cesium antimony chloride (R3m) / HSE / calculated lowest direct bandgap: 3.93 eV [observed: Cs3Sb2Cl9 (orthorhombic beta phase, Pnma): optical gap 2.98 eV (UV-vis diffuse reflectance)]
nickel oxyhydroxide (Pmn2_1) / HSE / calculated lowest direct bandgap: 1.10 eV